First-principles data

With r2SCAN, we obtain for MnFeSn4 (I4/mcm) a Mn 3d PDOS at EF (states/eV/Mn atom) of 0.27, a Fe 3d PDOS at EF (states/eV/Fe atom) of 0.38, a Sn 5s PDOS at EF (states/eV/Sn atom) of 0.045 and a Sn 5p PDOS at EF (states/eV/Sn atom) of 0.17.
Calculations on PdGaGe (F-43m) with r2SCAN yield a CIELAB lightness of 80, a colour parameter a* of -1, a yellowness (b*) of -8 and a chroma C* of 8.
With r2SCAN, we obtain for trigonal Co4Ta2O9 (P-3c1, #165) a highest magnetic moment on any atom of 2.55 μ_B, a magnetization of 0.00 T and an energy of the lowest non-ferromagnetic order relative to the ferromagnetic state of -1 meV per magnetic atom. Experiment gives Co4Ta2O9 (P-3c1) an ordered moment of 2.04 μB (single crystal, for Co, single-crystal neutron diffraction at 15 K).
Calculations on orthorhombic In3VO7 (Cmcm, #63) with r2SCAN with spin–orbit coupling yield an undoped conductivity σ along lattice vector a divided by scattering time τ at 900 K of 0.00028 ×10¹⁸ per Ω m s, a conductivity-to-relaxation-time ratio (undoped, b direction, 900 K) of 0.00013 ×10¹⁸ per Ω m s and an intrinsic σ/τ along c at 900 K of 0.00047 ×10¹⁸ per Ω m s.
With r2SCAN, we obtain for NaLi3ZnTeO6 (C2) a formation energy relative to the convex hull of 6 meV atom⁻¹, a cohesive energy of 4.04 eV/atom, a ρ of 4.63 g/cc and a DFT+SOC formation energy of -1.816 eV/atom.
With r2SCAN, we obtain for tetragonal Ti5NbBi2 (I4/mmm, #139) a magnetic moment per atom of 0.00 μB/atom.
Calculations on hexagonal titanium monocarbide (P63/mmc, #194) with r2SCAN yield a bulk modulus of 240 GPa. Measurements on TiC (Fm-3m) find a bulk modulus of 241 GPa (single crystal, 298 K).
With r2SCAN, we obtain for rhombohedral FeCo3Sb12 (R-3, #148) a cell volume per atom of 23.4 Å3/atom.
With B3PW91, we obtain for zinc-blende beryllia a calculated Eg (direct) of 9.786 eV. When BeO (wurtzite, P63mc) is measured, the band gap is 10.63 eV (77 K, direct).
Calculations on tetragonal ZnGeAs2(110) grown on cubic AlAs(110) with r2SCAN+rVV10 yield an interfacial work of separation of 1.77 J/m2, a closest atomic contact across the interface of 2.43 Å and a potential step due to the interface dipole of 0.124 eV.
Calculations on WTeO6 (P-3) with GW (G0W0 from PBE) yield a strong-absorption edge at α = 10 × 10⁴ cm⁻¹ of 3.608 eV, a reflectivity R(λ = 589 nm) of 17.75 %, a real refractive index (589 nm) of 2.456, an extinction coefficient k at 589 nm of 0.000, a real refractive index (193 nm) of 1.569 and an extinction coefficient k at 193 nm of 1.349.
Calculations on TaW3SSe7 (P3m1) (-1.5% uniaxial strain along [11-20]) with LDA yield a density of states within about 0.4 eV of the Fermi energy of 0.219 states/eV per atom.